[r2SCAN meta-GGA] Y₄Pd₂Ag (#166): electrons per atom (filled shells, Y 4d) = 2.0, band centre from the Fermi level (filled shells, Y 4d) = -1.89 eV, electrons per atom (filled shells, Pd 4d) = 9.3, band centre from the Fermi level (filled shells, Pd 4d) = -3.50 eV, electrons per atom (filled shells, Ag 4d) = 9.7, band centre from the Fermi level (filled shells, Ag 4d) = -5.45 eV
[r²SCAN+SOC] MoMnRhSi (#216): spin magnetisation = 0.46 T
[r²SCAN+U] AgVP₂O₇ (#14): electrons per atom (filled shells, O 2p) = 5.0, band centre from the valence band top (filled shells, O 2p) = -4.71 eV
[DFT-LDA] cubic CsPbCl3 (Pm-3m): electron effective mass = 0.20 m_e
[r2SCAN meta-GGA] SrMg₆In₄ (#187): mean Bader basin volume (Sr) = 23.7 Å³, mean Bader basin volume (Mg) = 9.2 Å³, mean Bader basin volume (In) = 50.0 Å³
[r²SCAN+U] Li₄ScCrO₆ (#5): electron mass (at 2° from [10−1]) = 2.0 m_e, electron mass (at 2° from [101]) = 5.7 m_e, electron mass (along b) = 30 m_e
[SCAN] reidite (ZrSiO₄) (#88): volume = 9.8 Å³/atom [measured: volume = 10.09 Å³/atom (diffraction)]
[HSE06 hybrid DFT] TiPtNiZn (#119), [100] axis strained uniaxially by -1.5%: energy relative to the unstrained cell = 0.679 meV/atom, uniaxial stress, positive in tension = -1.087 GPa
[r2SCAN meta-GGA] La(SH)2Br (P21/m): bulk modulus = 31 GPa
[r²SCAN+U] Mg₁₄ZnMnO₁₆ (#123): distance to the next valence band of its spin = 0.12 eV
[r²SCAN+rVV10] C₆H₈N₂ (#14): mean Bader basin volume (C) = 9.3 Å³, mean Bader basin volume (H) = 6.5 Å³, mean Bader basin volume (N) = 15.7 Å³
[r2SCAN meta-GGA] Pb₃Sn₃S₄Se₂ (#156) (remark: doubtful: the gap is so narrow that the bands may be crossed or inverted): theoretical smallest direct gap = 0.042 eV